Calculated properties

Q: What does DFT (PBEsol) give for monoclinic KNN (Pm, No. 6) (biaxial ε∥ = -2.25%, (001) plane)?
A: The frequency of the lowest Γ-point optical mode (negative values denote imaginary frequencies) is 95.46 1/cm, the average high-frequency dielectric constant is 5.252 and the directionally averaged long-wavelength refractive index is 2.292.
Experiment gives Na0.5K0.5NbO3 (alloy, Amm2) a refractive index of 2.23 (film, at 670 nm, along c, 298 K, approximate value, waveguide refractometry). Experiment gives unstrained KNaNb2O6 (alloy, Amm2) an electronic permittivity of 4.8 (99% dense, 295 K, oscillator fit to infrared reflectivity and THz spectra).

Q: What does PET-OMat-S (machine-learned potential) give for monoclinic Ba₅S₄Se (C2/m, No. 12)?
A: The frequency of the lowest Γ-point optical mode (negative values denote imaginary frequencies) is 57.54 1/cm.

Q: What does DFT-LDA give for rhombohedral HgCdSSe (R3m, No. 160)?
A: The frequency of the lowest Γ-point optical mode (negative values denote imaginary frequencies) is 27.72 1/cm.

Task: estimate the DFT (PBEsol) result for SbGaN2 (R3m).
Answer: frequency of the lowest Γ-point optical mode (negative values denote imaginary frequencies) -51.21 1/cm

Q: What does PET-OMat-S (machine-learned potential) give for cubic ErMnIr₄ (F-43m, No. 216) (remark: not the ground state)?
A: The frequency of the lowest Γ-point optical mode (negative values denote imaginary frequencies) is -33.76 1/cm.

Q: What does DFT-LDA give for trigonal strontium arsenide (P-3m1, No. 164)?
A: The frequency of the lowest Γ-point optical mode (negative values denote imaginary frequencies) is 91.68 1/cm.

Task: estimate the r2SCAN meta-GGA result for monoclinic Mo₃WO₁₂ (Cm, No. 8) (biaxial ε∥ = -2.4%, (001) plane).
Answer: frequency of the lowest Γ-point optical mode (negative values denote imaginary frequencies) -118.3 1/cm

Task: estimate the HSE06 hybrid DFT result for BaPdAu2 (R-3m).
Answer: frequency of the lowest Γ-point optical mode (negative values denote imaginary frequencies) 47.46 1/cm

Q: What does SG4 give for Rh3In (Pm-3m) (on the lattice of Pt3In)?
A: The frequency of the lowest Γ-point optical mode (negative values denote imaginary frequencies) is 101.1 1/cm.

Task: estimate the CHGNet 0.3.0 (machine-learned potential) result for beta-tungsten(VI) oxide (Pbcn, No. 60) ([100] axis strained uniaxially by +0.5%).
Answer: frequency of the lowest Γ-point optical mode (negative values denote imaginary frequencies) 23.10 1/cm

Q: What does SOGGA give for tetragonal MoAl₄ (I4/m, No. 87)?
A: The frequency of the lowest Γ-point optical mode (negative values denote imaginary frequencies) is 204.8 1/cm.

Q: What does r2SCAN meta-GGA give for trigonal Ga₅AlN₂P₄ (P3m1, No. 156) (biaxial ε∥ = -0.8%, (11-20) plane)?
A: The frequency of the lowest Γ-point optical mode (negative values denote imaginary frequencies) is 52.78 1/cm.

Task: estimate the DFT (PBEsol) result for trigonal yttrium oxyselenide (P-3m1, No. 164) ([11-20] axis strained uniaxially by -1%).
Answer: frequency of the lowest Γ-point optical mode (negative values denote imaginary frequencies) 138.6 1/cm, isotropic average of the lattice thermal conductivity tensor at 300 K 15.15 W m⁻¹ K⁻¹, lattice thermal conductivity κ⊥ (normal to c) at 300 K 15.73 W m⁻¹ K⁻¹, lattice thermal conductivity κL along c at 300 K 13.97 W m⁻¹ K⁻¹ and direction-averaged lattice contribution to the thermal conductivity at 300 K with every element isotopically pure 15.79 W m⁻¹ K⁻¹

Q: What does r2SCAN meta-GGA give for cubic titania (Fd-3m, No. 227)?
A: The frequency of the lowest Γ-point optical mode (negative values denote imaginary frequencies) is -124.5 1/cm.

Q: What does PET-MAD-S 1.6 (machine-learned potential) give for trigonal ZrV₃In₂C₂ (P3m1, No. 156)?
A: The frequency of the lowest Γ-point optical mode (negative values denote imaginary frequencies) is 63.24 1/cm.

Task: estimate the r2SCAN meta-GGA result for trigonal GaB₂P₃ (P3m1, No. 156) (biaxial ε∥ = +1.6%, (0001) plane).
Answer: frequency of the lowest Γ-point optical mode (negative values denote imaginary frequencies) 116.1 1/cm, isotropic average of the lattice thermal conductivity tensor at 300 K 59.58 W m⁻¹ K⁻¹, lattice thermal conductivity κ⊥ (normal to c) at 300 K 66.72 W m⁻¹ K⁻¹, lattice thermal conductivity κL along c at 300 K 45.31 W m⁻¹ K⁻¹ and direction-averaged lattice contribution to the thermal conductivity at 300 K with every element isotopically pure 63.85 W m⁻¹ K⁻¹

Task: estimate the HSE06+D3(BJ) result for hexagonal zirconium ditelluride (P6₃mc, No. 186).
Answer: frequency of the lowest Γ-point optical mode (negative values denote imaginary frequencies) 26.50 1/cm

Q: What does DFT (PBEsol) give for tetragonal MgPd₅As (P4/mmm, No. 123)?
A: The frequency of the lowest Γ-point optical mode (negative values denote imaginary frequencies) is 94.41 1/cm.

Q: What does Stillinger-Weber (force field) give for trigonal HgZn₃Se₄ (P3m1, No. 156)?
A: The frequency of the lowest Γ-point optical mode (negative values denote imaginary frequencies) is 39.03 1/cm.

Task: estimate the r2SCAN meta-GGA result for orthorhombic Sn₂GeSiO₈ (Cmmm, No. 65).
Answer: frequency of the lowest Γ-point optical mode (negative values denote imaginary frequencies) 130.1 1/cm, isotropic average of the lattice thermal conductivity tensor at 300 K 27.73 W m⁻¹ K⁻¹ and direction-averaged lattice contribution to the thermal conductivity at 300 K with every element isotopically pure 28.71 W m⁻¹ K⁻¹

Q: What does SevenNet-0 (machine-learned potential) give for monoclinic WMoGe₂Si₂ (Cm, No. 8)?
A: The frequency of the lowest Γ-point optical mode (negative values denote imaginary frequencies) is 73.32 1/cm.

Task: estimate the DFT (PBEsol) result for tetragonal BaCaMg (I4mm, No. 107).
Answer: frequency of the lowest Γ-point optical mode (negative values denote imaginary frequencies) 91.29 1/cm, basal-plane resistivity due to electron-phonon scattering at 300 K 39.41 uOhm cm, e-ph resistivity at 300 K (I ∥ c) 51.78 uOhm cm, electron-phonon coupling constant λ 0.326 and electron mean free path λ (300 K) 5.566 nm

Q: What does HSE06 hybrid DFT give for tetragonal InHCl (I4/mmm, No. 139) (at 4 GPa)?
A: The frequency of the lowest Γ-point optical mode (negative values denote imaginary frequencies) is 35.61 1/cm.

Q: What does r2SCAN meta-GGA give for rhombohedral Hf₂Mn₃Ir (R-3m, No. 166) (biaxial ε∥ = -1%, (11-20) plane) (remark: not the ground state)?
A: The frequency of the lowest Γ-point optical mode (negative values denote imaginary frequencies) is 101.6 1/cm.

Task: estimate the DFT-LDA result for rhombohedral ZrOHI (R-3m, No. 166) (at 8 GPa).
Answer: frequency of the lowest Γ-point optical mode (negative values denote imaginary frequencies) 71.94 1/cm

Q: What does r2SCAN meta-GGA give for orthorhombic MoCu₃ (Pmmn, No. 59)?
A: The frequency of the lowest Γ-point optical mode (negative values denote imaginary frequencies) is 96.90 1/cm.

Q: What does r2SCAN+rVV10 give for SnMo3Se2Te6 (P3m1)?
A: The frequency of the lowest Γ-point optical mode (negative values denote imaginary frequencies) is 10.32 1/cm.

Task: estimate the HSE06 hybrid DFT result for NbSn2 (I4/mcm).
Answer: frequency of the lowest Γ-point optical mode (negative values denote imaginary frequencies) 82.56 1/cm

Task: estimate the r2SCAN+rVV10 result for triclinic Au₂Tl₂I₃Br₅ (P1, No. 1) ((001)-plane biaxial strain: +3%, cell clamped out of plane).
Answer: frequency of the lowest Γ-point optical mode (negative values denote imaginary frequencies) 22.57 1/cm

Task: estimate the DFT (PBEsol) result for stannite copper manganese tin selenide.
Answer: frequency of the lowest Γ-point optical mode (negative values denote imaginary frequencies) 53.89 1/cm

Q: What does optPBE-vdW give for tetragonal strontium aluminum niobate (I4/m, No. 87) (remark: doubtful)?
A: The frequency of the lowest Γ-point optical mode (negative values denote imaginary frequencies) is 21.23 1/cm.

Task: estimate the r2SCAN meta-GGA result for Rh2ZnIn (P4/mmm) (+2% biaxial strain in the (110) plane, other dimensions held).
Answer: frequency of the lowest Γ-point optical mode (negative values denote imaginary frequencies) 113.0 1/cm